{"compound": "Cd3S2Te (10-10)", "space_group": "P63mc", "system": "film thickness 11.1 Å", "method": "HISS", "remark": "doubtful: it includes the strain energy of another functional's geometry", "E_surf [J/m²]": 0.26}
{"compound": "Ca2Cu4As3P", "space_group": "P-4m2", "method": "DFT (r2SCAN)", "3d-projected electron count per Cu site in the occupied bands": 9.7, "barycentre of the filled part of the Cu 3d band referenced to the Fermi energy [eV]": -3.34, "4s-projected electron count per As site in the occupied bands": 1.7, "barycentre of the filled part of the As 4s band referenced to the Fermi energy [eV]": -11.42, "4p-projected electron count per As site in the occupied bands": 4.3, "barycentre of the filled part of the As 4p band referenced to the Fermi energy [eV]": -3.61}
{"compound": "GeSb3Te6 (02-21)", "space_group": "R3", "method": "r2SCAN+rVV10", "E_surf [J/m²]": 0.26}
{"compound": "Sr2Sb2O2Se3", "space_group": "C2/m", "method": "DFT (r2SCAN)", "mean atomic volume [Å^3/atom]": 24.0, "experiment": "Sr2Sb2O2Se3 (P21/c): volume = 24.05 Å³/atom (295 K, diffraction)"}
{"compound": "Sc2Pd4Sn3", "space_group": "P-3m1", "method": "DFT (r2SCAN)", "bare plasma frequency ω_pl [eV]": 3.64, "RMS Fermi velocity [×10⁵ m/s]": 4.72, "resistivity–mean free path product (ρλ) [×10⁻¹⁶ Ω m²]": 19.2, "min. plasma freq. [eV]": 3.20, "Drude plasma energy (maximum over directions) [eV]": 3.83, "ρ × λ (best axis) [×10⁻¹⁶ Ω m²]": 17.9}
{"compound": "Ga–Al–In–O glass (31.2 at.% Ga, 6 at.% Al, 2.8 at.% In and 60 at.% O)", "method": "r2SCAN+rVV10", "remark": "a learned potential made the glass", "density (d) [g/cm^3]": 5.063, "Young's modulus [GPa]": 119.370, "⟨CN_cation⟩": 4.625, "mean bond length ⟨d⟩ [angstrom]": 1.899, "formation energy [eV/atom]": -2.164}
{"compound": "Ag7Zn2Al2", "space_group": "Imm2", "method": "DFT (r2SCAN)", "4d-projected electron count per Ag site in the occupied bands": 9.8, "barycentre of the filled part of the Ag 4d band referenced to the Fermi energy [eV]": -5.38, "3d-projected electron count per Zn site in the occupied bands": 10, "barycentre of the filled part of the Zn 3d band referenced to the Fermi energy [eV]": -7.79, "3p-projected electron count per Al site in the occupied bands": 2.9, "barycentre of the filled part of the Al 3p band referenced to the Fermi energy [eV]": -3.47}
{"compound": "ZrS3 (zirconium trisulphide)", "space_group": "Cmcm", "system": "P-on-S substitution, 8g site at (0.2, 0.91, 0.25), under growth conditions most favorable to the defect", "method": "r2SCAN+rVV10 with HSE06 band edges", "E_form (E_F at midgap) [eV]": 1.50}
{"compound": "C14H18Cl2N2Pd", "space_group": "P-1", "method": "r2SCAN+rVV10", "incompressibility [GPa]": 12}
{"compound": "Ti2Mn2FeAl", "space_group": "Cmcm", "method": "DFT (r2SCAN)", "E_f [eV/atom]": -0.23}
{"compound": "NaTm(SO4)2", "space_group": "P21/m", "system": "T = 300 K", "method": "DFT (r2SCAN)", "median group velocity of heat-carrying phonons along the direction of lowest thermal conductivity [km/s]": 1.3, "median τ_ph (heat carriers, lowest-κ direction) [ps]": 14}
{"compound": "PtNi2CuAl4", "space_group": "P4mm", "system": "Ge-on-Al substitution (next to 6 Al and 8 Ni), 1 out of 16", "method": "r2SCAN+SOC", "mean density of states in a window of roughly ±0.4 eV centred on E_F [states/eV per atom]": 0.327}
{"compound": "Sr2ZnF6", "space_group": "P21/c", "method": "DFT (r2SCAN)", "elastic shear modulus [GPa]": 22.8, "Young's modulus [GPa]": 58.4, "Poisson's ratio σ": 0.28, "theoretical density [g/cm^3]": 4.42, "B [GPa]": 39.0, "elastic anisotropy index Aᵁ": 1.2}
{"compound": "PbRe2O6", "space_group": "R-3m", "method": "DFT (r2SCAN)", "theoretical density [g/cm^3]": 9.56, "E_hull (compound itself excluded from the hull) [meV atom⁻¹]": 12, "crystal binding energy relative to isolated atoms [eV/atom]": 5.51, "total DOS at the Fermi energy [per eV per atom]": 0.26}
{"compound": "ScZrAl2", "space_group": "Pmma", "method": "DFT (r2SCAN)", "absorption cross section per unit volume of a small sphere in water from 400 to 700 nm [μm²/μm³]": 15, "absorption cross section per unit volume of a small sphere in water from 700 to 1350 nm [μm²/μm³]": 5.3}
{"compound": "Y3ZnAl3Sn2", "space_group": "P-62m", "method": "DFT (r2SCAN)", "absorption cross section per unit volume of a small sphere in water from 400 to 700 nm [μm²/μm³]": 11, "absorption cross section per unit volume of a small sphere in water from 700 to 1350 nm [μm²/μm³]": 3.2}
{"compound": "YAlCO", "space_group": "P63mc", "system": "at 300 K", "method": "DFT (r2SCAN)", "median MFP of heat-carrying phonons [nm]": 81, "median group speed of heat-conducting phonon modes [km/s]": 4.4, "median lifetime of heat-carrying phonons [ps]": 15}
{"compound": "MgZr3N", "space_group": "Pmmm", "system": "under 12 GPa pressure", "method": "DFT (r2SCAN)", "mean atomic volume [Å^3/atom]": 17.3}
{"compound": "Ag3InGa2Se6", "space_group": "I-4", "system": "Ga vacancy defect, on the 2b lattice site at 0, 0, 0.5", "method": "hybrid DFT (HSE06)", "trap level E_t − E_v (−/0) [eV]": 0.62, "trap depth E_c − E_t (−/0) [eV]": 0.64, "trap level E_t − E_v (2−/−) [eV]": 0.69, "trap depth E_c − E_t (2−/−) [eV]": 0.57, "trap level E_t − E_v (3−/2−) [eV]": 0.94, "trap depth E_c − E_t (3−/2−) [eV]": 0.32}
{"compound": "TiCoSb (titanium cobalt antimonide)", "space_group": "P4/nmm", "method": "DFT (r2SCAN)", "theoretical density [g/cm^3]": 7.807, "mean distance to the closest neighbouring atom [angstrom]": 2.607, "unit cell dimension a [angstrom]": 3.950, "unit-cell parameter c [angstrom]": 6.232, "average distance from the Co site to its 12 nearest neighbors [angstrom]": 2.680}
{"compound": "rock-salt NaF", "space_group": "Fm-3m", "method": "PBE+D3", "c33 [GPa]": 109, "c44 [GPa]": 26.8, "c66 [GPa]": 26.8, "experiment": "C44 = 27.94 GPa (single crystal, 300 K)"}
{"compound": "Zn2P2S6", "space_group": "P-1", "method": "r2SCAN+rVV10", "theoretical density [g/cm^3]": 3.01, "crystal binding energy relative to isolated atoms [eV/atom]": 3.40, "experiment": "Zn2P2S6 (monoclinic, C2/m): density = 3.207 g/cm³ (calculated from lattice parameters, X-ray)"}
{"compound": "MnPd14Sb", "space_group": "P4/mmm", "method": "DFT (r2SCAN)", "3d-projected electron count per Mn site in the occupied bands": 5.4, "barycentre of the filled part of the Mn 3d band referenced to the Fermi energy [eV]": -2.99, "4d-projected electron count per Pd site in the occupied bands": 9.3, "barycentre of the filled part of the Pd 4d band referenced to the Fermi energy [eV]": -2.56, "5s-projected electron count per Sb site in the occupied bands": 1.5, "barycentre of the filled part of the Sb 5s band referenced to the Fermi energy [eV]": -10.41}
{"compound": "Mo6GaSb", "space_group": "Pm-3", "method": "LAK", "E_f [eV/atom]": -0.04}